Compound	Space group	Case	Functional	Result	lab value
orthorhombic RhCo5Ni2(100) surface	Pmmn, No. 59	4.0-Å-thick slab	PBEsol+DMFT	γ_el 183.92 mJ/(mol K²)	-
hexagonal WRu3Co2	P-6m2, No. 187	-	PBEsol+DMFT	γ_el 43.458 mJ/(mol K²)	-
Ge2MoO7	P21/c	-	PET-MAD, harmonic, at constant volume, on a structure that the potential relaxed and DFT didn't	lattice specific heat C_v at 298 K (harmonic phonons, ML potential) 177 J/(mol K)	-
hexagonal Sr2LaGe6	P6/mmm, No. 191	-	r²SCAN	energy above the hull (EAH) 79 meV atom⁻¹; energy of cohesion 3.98 eV atom⁻¹; electronic density of states at the Fermi level N(E_F) 0.41 per eV per atom; band value of the electronic specific heat coefficient 8.64 mJ/(mol K²); calculated density 5.51 g/cm³	-
orthorhombic V5Mn6Si	Cmmm, No. 65	-	r²SCAN	energy above the hull (EAH) 8 meV atom⁻¹; energy of cohesion 4.24 eV atom⁻¹; electronic density of states at the Fermi level N(E_F) 0.39 per eV per atom; band value of the electronic specific heat coefficient 10.9 mJ/(mol K²); calculated density 6.44 g/cm³	-
orthorhombic La3PdSi3	Imm2, No. 44	-	r²SCAN	energy above the hull (EAH) 32 meV atom⁻¹; energy of cohesion 5.14 eV atom⁻¹; electronic density of states at the Fermi level N(E_F) 0.52 per eV per atom; band value of the electronic specific heat coefficient 8.54 mJ/(mol K²); calculated density 5.88 g/cm³	-
tetragonal Zr4MoC4	I4/m, No. 87	-	PBEsol+DMFT at 600 K with a fixed double counting	spectral weight on magnetic ions normalised to the total at the poorer edge of the DMFT energy gap, assigned 0 if there is no gap or a broad band sets it 0.00 %; electronic heat capacity coefficient by DMFT 9.72 mJ/(mol K²)	-
tetragonal lanthanum orthovanadate (LaVO4)	I4_1/amd, No. 141	-	r²SCAN	orientation-averaged linear thermal expansion coefficient α_L(300 K) 3.290 ppm/K; Grüneisen constant γ at 300 K 0.541; constant-pressure heat capacity (Cp) at 300 K 113.16 J/(mol K); entropy (298.15 K) 125.70 J/(mol K)	LaVO4 (P21/c): linear thermal expansion coefficient = 9.74 10⁻⁶/K (303 to 1173 K, high-temperature powder XRD)